## Ti4CrRu3 (P4/mmm)
r²SCAN results
bulk modulus B0: 196 GPa

## LaSc2Si4 (Immm, No. 71)
r²SCAN results
bulk modulus B0: 98 GPa

## W5Mo7 (P2/m, No. 10)
r²SCAN results
bulk modulus B0: 292 GPa

## Ag4Cd4Ga3AlTe6Se6 (P2, No. 3)
r²SCAN results
bulk modulus B0: 48 GPa

## Ca4Mg2SSe5 (C2/m, No. 12)
PET-OMat-S+D3(BJ) (machine-learned potential) results
bulk modulus B0: 57 GPa

## Cu2CoGa (P4/mmm)
r²SCAN results
bulk modulus B0: 158 GPa

## NiMnI4 (R-3m)
r2SCAN+U+rVV10 results
bulk modulus B0: 22 GPa

## Mg2B2N (R-3m, No. 166)
r²SCAN results
bulk modulus B0: 124 GPa

## needle-like SrHfSe3
r2SCAN+rVV10 results
bulk modulus B0: 54 GPa

## La3Mg4Rh4 (Immm, No. 71)
r²SCAN results
bulk modulus B0: 75 GPa

## AcNiC2 (Amm2, No. 38)
GGA-PBEsol results
bulk modulus B0: 136 GPa

## ScFeAsTe (P3m1, No. 156)
r²SCAN results
bulk modulus B0: 65 GPa

## Zr2VCo3 (R-3m, No. 166)
HSE results
bulk modulus B0: 188 GPa

## SrRh4Si3 (P4/mmm)
r²SCAN results
bulk modulus B0: 103 GPa

## Pr9Sb5O5 (P4/n, No. 85)
r2SCAN+rVV10 results
bulk modulus B0: 78 GPa

## ScNbNi2Sn2 (R3m, No. 160)
r²SCAN results
bulk modulus B0: 129 GPa

## Mg10MnBi6Te2 (Pm, No. 6)
r2SCAN+rVV10 results
bulk modulus B0: 33 GPa

## BaRhTaO6 (P312)
r²SCAN results
bulk modulus B0: 95 GPa

## Rh4IrAl5 (P4/mmm, No. 123)
r²SCAN results
bulk modulus B0: 223 GPa

## Au4Ga3Sb3 (P3m1, No. 156)
GGA-PBEsol results
bulk modulus B0: 91 GPa

## RhPSe (Pmn21)
r²SCAN results
bulk modulus B0: 154 GPa

## Ag2HgGeSe2S2 (C2)
r2SCAN+rVV10 results
bulk modulus B0: 41 GPa

## YSc2Rh3Ni3In3 (Imm2, No. 44)
GGA-PBEsol results
bulk modulus B0: 141 GPa

## Sr4Pd3P (Pmm2)
r²SCAN results
bulk modulus B0: 40 GPa

## xenotime TmPO4, structure relaxed at the r²SCAN level
RPA results
remark: Reuss's bound; only a stand-in for this quantity
bulk modulus B0: 158 GPa
experiment: bulk modulus = 144 GPa (zircon, 300 K, high-pressure XRD)

## BaZn6Ge2 (P4/mmm, No. 123)
r²SCAN results
bulk modulus B0: 61 GPa

## VMoIrRh (Pmmm)
PET-OMat-S (machine-learned potential) results
bulk modulus B0: 255 GPa

## FeRh5Ni2 (I4/mmm)
PET-OMat-S (machine-learned potential) results
bulk modulus B0: 196 GPa

## AgO (Pm-3n)
r²SCAN results
bulk modulus B0: 143 GPa

## PrMgNi4H4 (Pmn21, No. 31)
r²SCAN results
bulk modulus B0: 117 GPa

## ZnBe2N2 (P-3m1)
r²SCAN results
bulk modulus B0: 212 GPa

## Ba5Rh6O18 (Im-3, No. 204)
r²SCAN results
bulk modulus B0: 114 GPa